La$_2$IrGa$_2$ (space group C2/m) was studied in DFT (r2SCAN), where its E$_{hull}$ equals 52 meV atom⁻¹, its cohesive energy (E$_{coh}$) equals 4.91 eV per atom, its total density of states (TDOS) at E$_F$ equals 0.75 per eV per atom, its Sommerfeld parameter γ from the bare DOS at E$_F$ equals 8.80 mJ/(mol K²), its mass per unit volume equals 8.13 g/cm^3 and its formation energy with SOC equals -0.766 eV per atom.

YAl$_4$Sn (space group F$\bar{4}$3m) was studied in DFT (r2SCAN), where its E$_{hull}$ equals 109 meV atom⁻¹, its cohesive energy (E$_{coh}$) equals 3.83 eV per atom, its total density of states (TDOS) at E$_F$ equals 0.55 per eV per atom, its Sommerfeld parameter γ from the bare DOS at E$_F$ equals 7.80 mJ/(mol K²), its mass per unit volume equals 4.40 g/cm^3 and its formation energy with SOC equals -0.205 eV per atom.

LaCuGa$_3$ (space group I$\bar{4}$m2) was studied in DFT (r2SCAN), where its E$_{hull}$ equals 20 meV atom⁻¹, its cohesive energy (E$_{coh}$) equals 3.86 eV per atom, its total density of states (TDOS) at E$_F$ equals 0.27 per eV per atom, its Sommerfeld parameter γ from the bare DOS at E$_F$ equals 3.15 mJ/(mol K²) and its mass per unit volume equals 7.18 g/cm^3. In experiments on LaCuGa3 (I4mm), the Sommerfeld coefficient is 4.2 mJ/(mol K²) (from 2 to 7 K, from the heat capacity, on a polycrystal).

Within r²SCAN+rVV10, YInSe3 (space group R3m) is found to have a constant-volume heat capacity at 50 K of 48.0 J/(mol K), a constant-volume heat capacity at 100 K of 89.0 J/(mol K), a constant-volume heat capacity at 200 K of 113.5 J/(mol K), a constant-volume heat capacity at 298 K of 119.5 J/(mol K), a constant-volume heat capacity at 600 K of 123.5 J/(mol K) and a constant-volume heat capacity at 1000 K of 124.0 J/(mol K).

Ca$_2$PbOsO$_6$ (space group R3) was studied in DFT (r2SCAN), where its E$_{hull}$ equals 65 meV atom⁻¹, its cohesive energy (E$_{coh}$) equals 5.23 eV per atom, its total density of states (TDOS) at E$_F$ equals 0.38 per eV per atom, its Sommerfeld parameter γ from the bare DOS at E$_F$ equals 8.9 mJ/(mol K²), its mass per unit volume equals 6.61 g/cm^3 and its formation energy with SOC equals -1.997 eV per atom.

Ag$_6$ZnIn$_2$ (space group P4$_2$/mnm) was studied in DFT (r2SCAN), where its E$_{hull}$ equals 27 meV atom⁻¹, its cohesive energy (E$_{coh}$) equals 2.64 eV per atom, its total density of states (TDOS) at E$_F$ equals 0.26 per eV per atom, its Sommerfeld parameter γ from the bare DOS at E$_F$ equals 5.58 mJ/(mol K²) and its mass per unit volume equals 9.69 g/cm^3.

HoAu$_2$Si$_2$ (space group I4/mmm) was studied in DFT (r2SCAN) (remark: 4f levels left out), where its E$_{hull}$ equals 14 meV atom⁻¹, its total density of states (TDOS) at E$_F$ equals 0.23 per eV per atom, its Sommerfeld parameter γ from the bare DOS at E$_F$ equals 2.65 mJ/(mol K²), its mass per unit volume equals 11.23 g/cm^3 and its formation energy with SOC equals -0.578 eV per atom.

PdCuAuZn (space group F$\bar{4}$3m) was studied in DFT (r2SCAN), where its E$_{hull}$ equals 39 meV atom⁻¹, its cohesive energy (E$_{coh}$) equals 3.51 eV per atom, its total density of states (TDOS) at E$_F$ equals 0.33 per eV per atom, its Sommerfeld parameter γ from the bare DOS at E$_F$ equals 3.08 mJ/(mol K²), its mass per unit volume equals 12.61 g/cm^3 and its formation energy with SOC equals -0.293 eV per atom.

Nb$_5$Al$_3$ (space group I4/mcm) was studied in DFT (r2SCAN), where its E$_{hull}$ equals 48 meV atom⁻¹, its cohesive energy (E$_{coh}$) equals 5.68 eV per atom, its total density of states (TDOS) at E$_F$ equals 0.55 per eV per atom, its Sommerfeld parameter γ from the bare DOS at E$_F$ equals 10.32 mJ/(mol K²) and its mass per unit volume equals 6.58 g/cm^3.

Hf$_2$IrCo$_3$ (space group R$\bar{3}$m) was studied in PBEsol+DMFT, where its electronic heat capacity coefficient equals 30.720 mJ/(mol K²).

Within DFT (r2SCAN), La$_2$RhIn (space group Cmcm) is found to have an E$_{hull}$ of 31 meV atom⁻¹, a cohesive energy (E$_{coh}$) of 4.64 eV per atom, a total density of states (TDOS) at E$_F$ of 0.70 per eV per atom, a Sommerfeld parameter γ from the bare DOS at E$_F$ of 6.56 mJ/(mol K²) and a mass per unit volume of 7.12 g/cm^3.

Within DFT (r2SCAN), V$_3$Zn$_4$ (space group P6$_3$/m) is found to have a cohesive energy (E$_{coh}$) of 2.86 eV per atom, a total density of states (TDOS) at E$_F$ of 0.30 per eV per atom, a Sommerfeld parameter γ from the bare DOS at E$_F$ of 4.97 mJ/(mol K²) and a mass per unit volume of 7.03 g/cm^3.